Crystal & Symmetry & System & Method & Remark & Result & observed \\
\hline
rhombohedral CuRh3Y2 & R-3m, no. 166 & neutral vacant Cu site (Va_Cu), 24 atoms/cell & HSE12 & - & density of states N(E) averaged over approximately EF ± 0.4 eV 0.516 states/eV per atom & - \\
TiPd2Al3 & P4/mmm & - & DFT (r2SCAN) & - & ρλ along the worst axis 16.4 ×10⁻¹⁶ Ω m² & - \\
I41md TaAs(001) on Pm-3m MgAg(110), fit 4 & - & - & r²SCAN+rVV10 & - & shortest nearest-neighbour distance across the interface 2.70 Å & - \\
Li4Zn(NH2)6 & C2221 & - & DFT (r2SCAN) & - & energy above the ground-state hull 0.0 meV/atom; cohesive energy per atom 3.31 eV per atom; mass per unit volume 1.68 g cm⁻³ & - \\
monoclinic SnPt2Pd4 & C2/m, no. 12 & - & hybrid DFT (HSE06) & - & calculated band gap 0.0 eV & - \\
huntite-type YAl3B4O12 & - & - & BLYP & - & calculated band gap 5.4 eV & optical gap = 7.5 eV (ultraviolet transmission cutoff) \\
LiBi4Ta3O14 & C2/c & - & OFR2 & doubtful: it includes the strain energy of another functional's geometry & ΔHf -2.2 eV per atom & - \\
ZnBeS2 & P3m1 & - & r²SCAN shifted to the HSE06 gap & - & zero-frequency electronic refractive index 2.25; high-frequency relative permittivity 5.07; real refractive index (589 nm) 2.32; optical anisotropy Δn in the long-wavelength limit 0.053; birefringence value (Δn) at λ = 589 nm 0.060; Abbe number 27 & - \\
tetragonal Pt4NiFe4 & I4/mmm, no. 139 & - & DFT (r2SCAN) & - & number of electrons in occupied 3d states per Fe atom 6.6; centre of gravity of the occupied Fe 3d states with respect to the Fermi energy -3.42 eV; number of electrons in occupied 3d states per Ni atom 8.8; centre of gravity of the occupied Ni 3d states with respect to the Fermi energy -2.17 eV; number of electrons in occupied 5d states per Pt atom 9.0; centre of gravity of the occupied Pt 5d states with respect to the Fermi energy -3.90 eV & - \\
amorphous Ge12Sb7Te81 & - & - & a learned potential & - & ρ_mass 5.627 g cm⁻³; total atom concentration 28.098 atoms/nm³; mean coordination number ⟨r⟩ 2.657 & - \\
alpha-UH2O4 & - & under biaxial strain of +3% in the (100) plane, other dimensions fixed & DFT (PBEsol) & doubtful & electron effective mass 4.25 m_0 & - \\
double perovskite ScSr2SbO6 & P2_1/c, no. 14 & Tm-on-Sr substitution (Tm_Sr) & r²SCAN with HSE06 band edges & further charges may be stable; 4f levels left out & E(-1/+1) - E_VBM 4.56 eV; E_CBM - E(-1/+1) 1.14 eV & - \\
monoclinic Y3LuO6 & C2, no. 5 & Lu self-interstitial (Lu_i) & r²SCAN with HSE06 band edges & further charges may be stable & E(+2/+3) - E_VBM 3.97 eV; E_CBM - E(+2/+3) 1.62 eV; E(0/+2) - E_VBM 4.45 eV; E_CBM - E(0/+2) 1.14 eV & - \\
trigonal Ta2N(10-10) on a monoclinic ZrS3(001) substrate & - & - & r²SCAN+rVV10 & this method failed a lab check: work of separation & work per unit area to separate the interface into two free surfaces 2.00 J m⁻² & - \\
walstromite (Ca2BaSi3O9) & - & - & BSE on r²SCAN & - & O K-edge XLD 2.32 Mb; BSE core-exciton binding energy of the first O K-edge peak 0.3 eV & - \\
tetragonal ZnHg4S5 & I-4m2, no. 119 & - & hybrid DFT (HSE06) & - & atomic volume 25 Å³/atom & - \\
monoclinic NbCuTe2 & P2_1/m, no. 11 & - & DFT (r2SCAN) & - & first-stage gravimetric Mg uptake capacity 3.9 % & - \\
α-Hg3K2Ge2S8 & - & - & r²SCAN+rVV10 & - & energy above the ground-state hull 0.0 meV/atom; cohesive energy per atom 3.11 eV per atom; mass per unit volume 4.70 g cm⁻³; E_form (SOC) -0.661 eV per atom & density = 4.674 g/cm³ (α, orthorhombic, from X-ray cell) \\
scheelite-type NaIO4 & I41/a & - & DFT (r2SCAN) & - & gravimetric heat capacity at constant volume (298 K) 0.542 J/(g K) & - \\
rhombohedral SmRbO2 & R-3m, no. 166 & Zr-on-Sm substitution (Zr_Sm) & r²SCAN with HSE06 band edges & further charges may be stable & ZPL position for hole capture by a center of charge 0 4.65 eV; Franck-Condon shift dFC for capture of a hole by a center of charge 0 0.88 eV; mean phonon energy Eph for capture of a hole by the 0 charge state 57 meV; lower limit on the Huang–Rhys factor for hole capture by a center of charge 0 15.5; ΔEb (classical, nonradiative hole capture, q = 0) 4.03 eV; peak photon energy emitted if hole capture by the 0 charge state is radiative 3.77 eV & - \\
rock-salt SrO & - & - & DFT (r2SCAN) & - & average partial charge on strontium by Bader partitioning 1.53 e; average partial charge on oxygen by Bader partitioning -1.53 e & - \\
cubic WSrBa2O6 & Fm-3m, no. 225 & cell parameters taken from Ba2SrSeO6 & DFT (PBEsol) & - & lowest ω_opt(Γ) (< 0 if imaginary) -173.7 cm^-1; average ε∞ 4.596; long-wavelength index of refraction (isotropic average) 2.144; Δn (ne − no) 0.000 & - \\
rhombohedral AlBiO3 & R3c, no. 161 & applied [1-100]–[11-20] shear of +6.75% & r²SCAN+D3(BJ) & without LO-TO splitting & highest-frequency Γ mode without LO–TO splitting 755 cm^-1 & - \\
tetragonal SnNi2LaSb & P4/nmm, no. 129 & - & DFT (r2SCAN) & - & calculated Eg (with SOC) 0.00 eV & - \\
Sc2Ta3C4 & C2/m & (001) surface, 20.6 Å film & HSE12 & - & density of states N(E) averaged over approximately EF ± 0.2 eV 0.221 states/eV per atom & - \\
monoclinic C12H8FeMoN2O4 & P2_1/m, no. 11 & - & r²SCAN+rVV10 shifted to the HSE06 gap & - & zero-frequency electronic refractive index 2.16; high-frequency relative permittivity 4.66; real refractive index (589 nm) 1.94; optical anisotropy Δn in the long-wavelength limit 0.451; birefringence value (Δn) at λ = 589 nm 0.817; optical absorption edge at 1 μm⁻¹ (direct transitions only) 1.64 eV & - \\
rhombohedral WBSeS2 & R3m, no. 160 & interstitial H (H_i) & the study of a defect (r²SCAN+rVV10, against HSE06's band edges) & - & E_f(defect) at EF = (EV + EC)/2 for the most favorable chemical potentials 2.31 eV & - \\
Bi2In2Se5 & R3m & - & r²SCAN+rVV10 & - & atomic volume 29 Å³/atom & - \\
tetragonal Co3Fe2Mn & P4/mmm, no. 123 & - & MEAM (force field) & without LO-TO splitting & highest-frequency Γ mode without LO–TO splitting 288 cm^-1 & - \\
Mg2PdSn2 & I41/amd & - & DFT (r2SCAN) & - & number of electrons in occupied 4d states per Pd atom 9.5; centre of gravity of the occupied Pd 4d states with respect to the Fermi energy -4.02 eV; number of electrons in occupied 5s states per Sn atom 1.6; centre of gravity of the occupied Sn 5s states with respect to the Fermi energy -7.97 eV; number of electrons in occupied 5p states per Sn atom 3.4; centre of gravity of the occupied Sn 5p states with respect to the Fermi energy -3.44 eV & - \\
orthorhombic Ca2BiO6As & Cmc2_1, no. 36 & neutral vacant O site (Va_O), O-rich growth, Wyckoff site 8b at x = 0.16, y = 0.24, z = 0.34 & DFT (r2SCAN) & - & energy of formation 3.0 eV & - \\
orthorhombic InScMnSe3 & Cmcm, no. 63 & - & r²SCAN+rVV10 & - & hole mass along the b-axis 0.65 m_0; hole effective mass along the c axis 0.73 m_0; mh* along a 0.80 m_0 & - \\